orthorhombic BaAsF5 [Pbcm]; r2SCAN; C_V at 50 K: 46.9 J/(mol K); C_V at 100 K: 90.3 J/(mol K); C_V at 200 K: 135.8 J/(mol K); C_V at 298 K: 154.0 J/(mol K); C_V at 600 K: 168.7 J/(mol K); C_V at 1000 K: 172.2 J/(mol K)
tetragonal Fe2YGe2 [I4/mmm], fixed YPt2Ge2 cell; PBEsol+DMFT; Sommerfeld coefficient γ: 37.720 mJ/(mol K²); vs measured: unstrained Fe2YGe2 (I4/mmm): Sommerfeld coefficient 100 mJ/(mol K²) (roughly)
cubic Sc4PS3 [Pm-3m]; r2SCAN; average linear thermal expansion coefficient at 300 K: 11.13 ppm/K; heat-capacity-weighted average of the mode Grüneisen parameters at 300 K: 1.697; heat capacity C_p at 300 K: 184.00 J/(mol K); S at 298.15 K: 200.64 J/(mol K)
amorphous Co86Hf14; r2SCAN (remark: a learned potential made the glass); vibrational entropy at 300 K: 3.86 k_B per atom; zero-point energy per atom: 33.4 meV atom⁻¹
η-diiron carbide (Fe2C); r2SCAN; C_V at 50 K: 7.2 J/(mol K); C_V at 100 K: 26.1 J/(mol K); C_V at 200 K: 47.7 J/(mol K); C_V at 298 K: 58.5 J/(mol K); C_V at 600 K: 69.9 J/(mol K); C_V at 1000 K: 72.9 J/(mol K)
cubic AuIrNb6 [Pm-3]; PBEsol+DMFT; Sommerfeld coefficient γ: 21.488 mJ/(mol K²)
tetragonal Fe8Ir [I4/mmm]; PBEsol+DMFT; Sommerfeld coefficient γ: 65.277 mJ/(mol K²)
monoclinic AlRu2Y2 [C2/c]; r2SCAN; distance to the convex hull: 6 meV atom⁻¹; crystal binding energy relative to isolated atoms: 5.38 eV/atom; N(E_F): 0.66 per eV per atom; bare Sommerfeld coefficient: 7.80 mJ/(mol K²); mass density: 6.67 g/cm³
CsCuHfSe3 [Cmcm]; r²SCAN, harmonic, at constant volume; harmonic vibrational heat capacity at 298 K calculated with r2SCAN: 144.6 J/(mol K)
monoclinic NiBiCa2O6 [P21/m]; r²SCAN+U; distance to the convex hull: 82 meV atom⁻¹; N(E_F): 0.12 per eV per atom; bare Sommerfeld coefficient: 2.8 mJ/(mol K²); mass density: 6.03 g/cm³; formation enthalpy with spin-orbit coupling: -1.883 eV/atom
hexagonal Mn12Ca2P7 [P-6]; r2SCAN; distance to the convex hull: 27 meV atom⁻¹; crystal binding energy relative to isolated atoms: 3.85 eV/atom; N(E_F): 0.50 per eV per atom; bare Sommerfeld coefficient: 24.6 mJ/(mol K²); mass density: 5.23 g/cm³
LaCu3Rh4O12 [Im-3]; r2SCAN; C_V at 50 K: 48 J/(mol K); C_V at 100 K: 150 J/(mol K); C_V at 200 K: 294 J/(mol K); C_V at 298 K: 376 J/(mol K); C_V at 600 K: 462 J/(mol K); C_V at 1000 K: 484 J/(mol K)